Calculated properties

Hg$_5$S$_2$Se$_3$ (space group R3m), using the Cd$_5$S$_2$Se$_3$ cell parameters by DFT-r2SCAN → lowest Γ-point phonon frequency excluding acoustic modes (imaginary reported as negative) 14.59 cm-1
PdLi$_2$Br$_6$ (space group P$\bar{3}$1m) by DFT-HSE06 → calculated energy gap 2.01 eV
SnZrSi$_2$O$_8$ (space group I$\bar{4}$), under biaxial strain of -1.5% in the (001) plane by HSE06+BSE → ground-state direct-exciton binding energy 0.625 eV, optical gap (lowest bright exciton) 4.365 eV, absorption edge at α = 10 μm⁻¹ 4.271 eV, reflectivity at 589 nm 11.72 %, refractive index n (λ = 589 nm) 2.041
SnAu$_2$Pd$_2$ (space group P3m1) by DFT-r2SCAN → mean atomic volume 18.9 A^3/atom
gallium(II) sulfide (GaS) (space group R3m), carriers: electrons by full matrix elements in PBEsol, on HSE06's bands → electron mobility μ$_e$ (full matrix elements) 130 cm2/V·s
molybdenum diselenide (MoSe$_2$) (space group P$\bar{6}$m2), at 2 gigapascals by DFT (LDA) → electron effective mass 0.52 m₀ [experiment: MoSe2 (1H monolayer, P63/mmc): electron mass = 0.8 m_e (monolayer, temperature dependence of Shubnikov-de Haas oscillation amplitude)]
GaAlTe$_2$ (space group Cm) by DFT (LDA) (remark: doubtful: it includes the strain energy of another functional's geometry) → ΔE$_f$ -0.32 eV atom⁻¹
InZrFe$_2$ (space group Pmma) by DFT-r2SCAN → abs(C$_Q$) for In 107 MHz, highest ν$_{NQR}$(In) 17.6 MHz
In$_3$Hf$_2$Sc (space group P4/mmm) by DFT-r2SCAN → orbital-resolved DOS at E$_F$ for Sc 3d (eV⁻¹ per Sc atom) 0.73, orbital-resolved DOS at E$_F$ for Hf 5d (eV⁻¹ per Hf atom) 0.79, orbital-resolved DOS at E$_F$ for In 5s (eV⁻¹ per In atom) 0.018, orbital-resolved DOS at E$_F$ for In 5p (eV⁻¹ per In atom) 0.17
Hg$_2$MgSe$_3$ (space group Cmc2$_1$) by DFT-r2SCAN → directional harmonic mean hole mass ⟨1/m$_h$*⟩⁻¹ 0.229 m₀, highest zone-center phonon frequency of the computed cell 279.5 cm-1
NiPdBi2 (space group P-3m1) by DFT-r2SCAN → bare Drude plasma energy 6.34 eV, minimum unscreened plasma energy over polarizations 5.50 eV, lowest plasmon frequency 14.78 eV, quasi-static Q$_{LSPR}$ (−ε$_1$/ε$_2$) at 633 nm 0.48, opaque-surface solar absorptance α$_{sol}$ 30 %, visible transmittance T$_{vis}$ at a film thickness of 10 nm 22 %
Sn$_4$CaSe$_5$ (space group Immm) by r²SCAN + SOC (remark: The undoped crystal's own electrons and holes change the coefficient by 10 μV/K or more up to 10¹⁸ per cm³ at 300 K, up to 10¹⁹ at 600 K and up to 10¹⁹ at 900 K, and the second set's often at heavier doping and lower temperature too. Those values hang on the gap, and on giving electrons and holes the same relaxation time. r2SCAN usually makes a gap too narrow. HSE06 gives these bands a gap of 0.23 eV) → intrinsic Seebeck coefficient at 300 K 72 μV K⁻¹, intrinsic Seebeck coefficient at 600 K 49 μV K⁻¹, intrinsic Seebeck coefficient at 900 K 43 μV K⁻¹